Q: What does r2SCAN give for Ga on Si's site next to Sb on Si's site in zinc-blende SiGe (space group F-43m) (an ordered alloy)?
A: The pairing energy for Ga_Si (q = -1) + Sb_Si (q = +1) -> (Ga_Si-Sb_Si) (q = 0) (energy released on pairing) is 0.28 eV.

Task: estimate the r2SCAN+rVV10 result for the (101) surface of CsAgO (space group I4/mmm) (ending in half a plane of Cs over O, from the bulk band edges).
Answer: surface EA 0.97 eV

Task: estimate the HSE06 result for tetragonal silver cadmium gallium selenide AgCd₂GaSe₄ (100) (space group I4̄2m) (12.0 Å thick film).
Answer: E_vac − E_VBM 6.48 eV

Task: estimate the r2SCAN+U result for orthorhombic CrNbO₄ (chromium niobate) (space group Pbcn).
Answer: stiffness matrix element C44 101 GPa, stiffness matrix element C55 192 GPa and stiffness matrix element C66 105 GPa

In experiments on CuWO4 (P-1), the volume is 11.02 Å³/atom (diffraction).
Q: What does rev-vdW-DF2 give for triclinic copper(II) tungstate?
A: The mean atomic volume is 11.3 A^3/atom.

Task: estimate the r2SCAN result for CoIrP (space group F-43m).
Answer: Im ε_inter at ħω = 0.5 eV 24, Im ε_inter at ħω = 0.75 eV 13, Im ε_inter at ħω = 1 eV 9.6, Im ε_inter at ħω = 1.25 eV 11, Im ε_inter at ħω = 1.5 eV 16 and Im ε_inter at ħω = 2 eV 22

Q: What does r2SCAN give for monoclinic calcium copper chromium sulfide CaCuCrS₃ (100) (space group P2₁/m) (outermost layer Cu, subsurface S)?
A: The mean tensile surface stress (τ11 + τ22)/2 is 0.7 N/m.

Task: estimate the r2SCAN result for trigonal barium yttrium rhodium oxide Ba₃YRh₂O₉ (space group P3̄m1).
Answer: principal component of the electric field gradient at the yttrium site -1.11 ×10²¹ V/m², yttrium electric field gradient (EFG) asymmetry parameter 0.00, principal component of the electric field gradient at the rhodium site -0.40 ×10²¹ V/m² and rhodium electric field gradient (EFG) asymmetry parameter 0.00

Task: estimate the PBEsol, Reuss's bound at 300 K result for triclinic Mg₆ZnBe₅Si₆O₂₄ (space group P1).
Answer: Reuss lower bound on the bulk modulus at T = 300 K from GGA-PBEsol 130.7 GPa

Task: estimate the PBEsol result for the (101) face of tetragonal LaSc₅Rh₄ intermetallic (space group P4/mmm) (12.6 Å thick film) (remark: doubtful).
Answer: density of states within about 0.2 eV of the Fermi energy 0.692 states/eV per atom

Q: What does r2SCAN give for hexagonal TmAuIn intermetallic (space group P6̄2m)?
A: The avg. Bader charge (Tm) is 1.66 e, the avg. Bader charge (Au) is -1.68 e and the avg. Bader charge (In) is 0.01 e.

Task: estimate the LDA result for orthorhombic Nb₅Ni intermetallic (space group Cmmm).
Answer: density of states within about 0.2 eV of the Fermi energy 1.004 states/eV per atom

Task: estimate the r2SCAN result for hexagonal Sr₂Mg₆Ag₃ intermetallic (space group P6̄2m).
Answer: mean atomic volume 26.2 A^3/atom

Q: What does PBEsol give for trigonal RbMgAsCl₆ (space group P312)?
A: The Hill-averaged shear modulus GH is 7.40 GPa, the polycrystalline Young's modulus (Hill) is 19.45 GPa, the elastic tensor component C11 is 35.66 GPa, the elastic tensor component C12 is 16.66 GPa and the elastic tensor component C13 is 11.51 GPa.

Task: estimate the r2SCAN result for tetragonal YNbAl intermetallic (space group P4/nmm).
Answer: density of states at the Fermi level 0.56 per eV per atom

Q: What does r2SCAN+rVV10 give for monoclinic C₁₄H₁₄N₄O₃S (space group P2₁)?
A: The density-of-states mass of conduction electrons is 4.4 m_e, the conduction band effective density of states Nc at 300 K is 2.3e+20 per cm³, the CB1–CB2 separation is 0.00 eV, the hole eff. mass is 24 m_e, the density of states effective mass of holes is 17 m_e and the effective DOS Nv (T = 300 K) is 1.8e+21 per cm³.